UPtGe (Imm2): calculated and measured properties

Volume
- calculated, r2SCAN meta-GGA: 20.05 Å³/atom
- calculated, PET-OMat-S (machine-learned potential): 19.57 Å³/atom
- calculated, DFT (PBEsol): 18.73 Å³/atom
- expt.: 19.49 Å³/atom (diffraction)
- expt.: 19.36 Å³/atom (diffraction)